Calculated properties

Task: estimate the r²SCANh result for MoTeO$_{6}$ (P2$_{1}$/c, no. 14).
Answer: theoretical band-gap energy 3.00 eV

Task: estimate the HSE06 result for Na(H2S)(SeH) (C2/m).
Answer: theoretical band-gap energy 4.06 eV

Q: What does r2SCAN give for Sr$_{3}$O$_{2}$(SO$_{4}$) (P$\bar{1}$, no. 2)?
A: The theoretical band-gap energy is 3.16 eV.

Task: estimate the HSE06 result for Hf$_{4}$Fe$_{2}$Sn$_{5}$ (P2/m, no. 10).
Answer: theoretical band-gap energy 0.00 eV

Q: What does r²SCAN+rVV10 give for LaAcI$_{5}$ (P2$_{1}$/m, no. 11)?
A: The theoretical band-gap energy is 0.54 eV.

Q: What does HSE06 give for Pb3GeBr8 (R-3m)?
A: The theoretical band-gap energy is 2.72 eV.

Q: What does HSE06 give for KCeAlS$_{4}$ (P2$_{1}$/m, no. 11)?
A: The theoretical band-gap energy is 1.32 eV.

Q: What does HSE06 give for AgZnPO4 (P21/c)?
A: The theoretical band-gap energy is 3.59 eV.

Task: estimate the HSE06 result for RbNa$_{2}$InBr$_{6}$ (R3, no. 146).
Answer: theoretical band-gap energy 3.94 eV

Q: What does M06-SX give for MgAg2ZrSe4 (I-4)?
A: The theoretical band-gap energy is 3.01 eV.

Task: estimate the HSE06 result for Cu2ZnSiS4 (Pc).
Answer: theoretical band-gap energy 3.10 eV
As measured, Cu2ZnSiS4 (α, orthorhombic) has a band gap of 3.25 eV.

Q: What does HSE06 give for Fe4CoNi15 (P4/mmm) (-2% uniaxial strain along [110])?
A: The theoretical band-gap energy is 0.00 eV.

Task: estimate the HSE06 result for Rb$_{2}$Gd$_{4}$Cu$_{4}$S$_{9}$ (C2/m, no. 12).
Answer: theoretical band-gap energy 1.77 eV
When it is measured, the optical gap is 1.94 eV (at an unstated temperature, by diffuse reflectance).

Q: What does evGW0@r²SCAN give for CuAgCdGeS$_{2}$Te$_{2}$ (C2, no. 5)?
A: The theoretical band-gap energy is 0.52 eV.

Task: estimate the HSE06+D3(BJ) result for AgGaSTe (P3m1).
Answer: theoretical band-gap energy 0.00 eV

Task: estimate the r²SCAN+U result for Cr$_{2}$V$_{4}$O$_{13}$ (P2$_{1}$/c, no. 14).
Answer: theoretical band-gap energy 2.13 eV
Experiment gives Cr2V4O13 (P21/c) a band gap of 2.52 eV (film, UV-vis spectroscopy).

Task: estimate the HSE06 result for Sn$_{3}$Se$_{2}$I$_{2}$ (C2/m, no. 12) (lattice parameters set to Sn$_{3}$S$_{2}$I$_{2}$ values).
Answer: theoretical band-gap energy 0.80 eV

Q: What does HSE06 give for Fr$_{2}$GdAgCl$_{6}$ (Fm$\bar{3}$m, no. 225)?
A: The theoretical band-gap energy is 5.14 eV.

Task: estimate the rVV10 result for C10H8BCl2N2 (P-1) (remark: doubtful: the gap is so narrow that the bands may be crossed or inverted).
Answer: theoretical band-gap energy 0.10 eV

Q: What does r²SCAN+D3(BJ) give for bismuth selenide (Cm, no. 8)?
A: The theoretical band-gap energy is 0.52 eV.
As measured, Bi2Se3 (R-3m) has a band gap of 0.3 eV (298 K).

Task: estimate the HSE06 result for Na$_{2}$GeIr$_{2}$S$_{6}$ (C2/m, no. 12).
Answer: theoretical band-gap energy 2.58 eV

Q: What does r2SCAN give for AlRhO$_{2}$ (R$\bar{3}$m, no. 166)?
A: The theoretical band-gap energy is 0.00 eV.

Task: estimate the HSE06 result for HfRhCo$_{4}$ (F$\bar{4}$3m, no. 216) (lattice parameters set to NbRhCo$_{4}$ values).
Answer: theoretical band-gap energy 0.00 eV

Q: What does HISS+SOC give for a (100) thin film of Ta$_{2}$WMo$_{6}$ (film thickness ~12 Å, plane indexed on the ordered lattice, Ti replacing the outermost Mo atoms)?
A: The theoretical band-gap energy is 0.00 eV.